Calculations on Ca3Mg3N4 in C2, No. 5 with MACE-MPA-0+D3(BJ) (machine-learned potential) yield a mean atomic volume of 15 A^3/atom.
With r2SCAN+rVV10, we obtain for stannite Cu2ZnGeS4 in I-42m, No. 121 a mean atomic volume of 18 A^3/atom.
With r2SCAN+rVV10, we obtain for La6AsP2Te3 in C2/m, No. 12 a mean atomic volume of 31 A^3/atom.
With HSE, we obtain for Bi2(SO3)3 in P21/c a mean atomic volume of 16 A^3/atom.
With HSE, we obtain for CdHgZn2Te4 in Pm, No. 6 (under biaxial strain of -1.2% in the (001) plane) a mean atomic volume of 32 A^3/atom.
With r²SCAN, we obtain for CoPt2Cu in P4/mmm, No. 123 a mean atomic volume of 13 A^3/atom.
With r²SCAN, we obtain for BaAu2Sn2 in P4/nmm, No. 129 a mean atomic volume of 26 A^3/atom. When it is measured, the volume is 25.76 Å³/atom (273 K, diffraction).
With r²SCAN, we obtain for Si4N4SO in Cm, No. 8 a mean atomic volume of 12 A^3/atom.
With r²SCAN, we obtain for SiO2 in C2, No. 5 (under biaxial strain of -0.8% in the (010) plane) a mean atomic volume of 15 A^3/atom. Experiment gives unstrained SiO2 (P3221) a volume of 12.58 Å³/atom (298 K, diffraction).
Calculations on Sc12V8C19 in R-3m with r²SCAN yield a mean atomic volume of 11 A^3/atom.
With r2SCAN+rVV10, we obtain for K3IrCl7 in Cm, No. 8 a mean atomic volume of 28 A^3/atom.
With SevenNet-l3i5 (machine-learned potential), we obtain for YNiAuZn in R3m, No. 160 a mean atomic volume of 19 A^3/atom.